BeCd<sub>4</sub>S<sub>5</sub> (I-4), under biaxial strain of +2.25% in the (001) plane, other dimensions fixed by GGA-PBEsol → computed direct gap E<sub>g</sub>,dir 1.372 eV
Ir2Ni (P-3m1), -2% uniaxial strain along [11-20] by DFT-LDA → electronic DOS in a window of about ±0.2 eV centered on the Fermi energy 1.315 states/eV per atom, mean magnitude of the group velocity on the Fermi surface 3.869 10⁵ m/s, highest spin moment of any atom 0.000 μ_B
RuLaBa2O6 (C2/m) by r2SCAN, with HSE06's ε∞ → ε(0) 28
Sc<sub>6</sub>IrCu<sub>5</sub> (Cmmm) by r²SCAN → real part of the relative permittivity at 633 nm -3.3, imaginary part of the dielectric constant at a wavelength of 633 nm 9.3
Mn2CuAu6 (P42/mnm) by r²SCAN → average volume per atom 16 A^3/atom
InGeWO<sub>6</sub> (P4<sub>2</sub>nm) by r2SCAN+U → hole effective mass m<sub>h</sub>* in the (001) plane 3.5 mₑ, hole mass parallel to the c-axis 6.7 mₑ
Ca<sub>3</sub>YAlGeTe<sub>2</sub>O<sub>14</sub> (C2/m), start: r²SCAN, carriers: holes by G0W0@r2SCAN → G0W0 hole effective mass along the lightest direction 1.01 mₑ, hole mass m<sub>h</sub> at the G_0W_0 level (max. over directions) 10.65 mₑ, assured DOS mass m<sub>d</sub>* for holes from G₀W₀ 3.01 mₑ, N<sub>v</sub>*K* (holes, G_0W_0) 2.6, assured G₀W₀ valence-band complexity factor 2.4
Pt2In3 (P-3m1) by r²SCAN → E<sub>form</sub> -0.6 eV per atom
ordered Hf<sub>0.25</sub>Ti<sub>0.75</sub>N (Cmmm) by the RPA on formation and cohesion (on r2SCAN's orbitals) → atomisation energy per atom within the random phase approximation (RPA) 6.66 eV per atom
Y8Ge5As (I-4) by r²SCAN (remark: metallic, and in good metals electrons carry most of the heat) → bulk modulus divided by modulus of rigidity 1.70, longitudinal sound velocity v<sub>L</sub> 4.82 km s⁻¹, sound velocity v<sub>T</sub> (shear mode) 2.77 km s⁻¹, v<sub>m</sub> 3.07 km s⁻¹, Debye temperature θ<sub>D</sub> 315 K, minimum lattice thermal conductivity κ<sub>min</sub> 0.68 W/(m·K)
Sc5In (Cmcm) by GGA-PBEsol → volumetric mass density 4.12 g/cm³, E<sub>hull</sub> (compound itself excluded from the hull) 17 meV/atom, DOS at E<sub>F</sub> 1.62 per eV per atom
(010)-oriented SnSiS<sub>3</sub> surface (P2<sub>1</sub>/c), S termination above Sn, from the bulk band edges by HSE → VBM depth below vacuum 6.1 eV
C8H6CdClN3O3S (P21) by r2SCAN+rVV10 → average volume per atom 11 A^3/atom; vs expt.: volume 11.54 Å³/atom (100 K, diffraction)
PuMn<sub>2</sub>Si<sub>2</sub> (I4/mmm) by r²SCAN → computed E<sub>g</sub> 0.0 eV
Ca<sub>2</sub>NiCu<sub>3</sub>Ge<sub>4</sub> (P-4m2) by r²SCAN → 450 nm reflectance 37 %, 550 nm reflectance 57 %, 633 nm reflectance 68 %, 650 nm reflectance 69 %
Sr2MgFeO6 (Fm-3m) by r2SCAN+U → unscreened Drude plasma frequency ħω_p 2.10 eV, lowest plasmon energy 1.06 eV, transparency window width above the plasmon energy 0.00 eV, solar absorptance α<sub>s</sub> (opaque) 72 %, daylight transmission at 10 nm thickness 54 %, absorptive part ε<sub>2</sub> of the interband dielectric function averaged from 800 to 2500 nm 2.0
IrCu<sub>2</sub> (C2/m) by r²SCAN → elastic stiffness constant C<sub>44</sub> 114 GPa, elastic stiffness constant C<sub>55</sub> 59.6 GPa, elastic stiffness constant C<sub>66</sub> 87.7 GPa, elastic stiffness constant C<sub>15</sub> -26.8 GPa, elastic stiffness constant C<sub>25</sub> -11.6 GPa, elastic stiffness constant C<sub>35</sub> 54.3 GPa
MgMn<sub>2</sub>Br<sub>6</sub> (C2/m) by r2SCAN+U+rVV10 → E<sub>form</sub> -1.4 eV per atom
TaBSe (R-3m) by HSE → computed fundamental gap including spin–orbit effects 0.00 eV
Zr<sub>2</sub>TiNi<sub>4</sub>As<sub>4</sub> (Pm) by r²SCAN → ρ × λ (worst axis) 116 ×10⁻¹⁶ Ω m²
Mn<sub>2</sub>FeNiN (P4/mmm) by r2SCAN with spin–orbit coupling → m<sub>orb</sub>(Ni) for M ∥ c 0.071 μ_B, m<sub>orb</sub>(N) for M ∥ c -0.002 μ_B
Y2CoIrAl (Imm2) by r²SCAN → EFG V<sub>zz</sub> (Y) -7.24 ×10²¹ V/m², η<sub>Q</sub>(Y) 0.62, EFG V<sub>zz</sub> (Co) 2.79 ×10²¹ V/m², η<sub>Q</sub>(Co) 0.52, Co quadrupolar coupling magnitude 28.3 MHz, highest pure quadrupole resonance frequency of cobalt 5.90 MHz
calcium pyroarsenate (P-1) by r²SCAN → B<sub>0</sub> 91 GPa
lithium hexafluoroaurate (R-3) by r²SCAN → elastic stiffness constant C<sub>15</sub> -0.8 GPa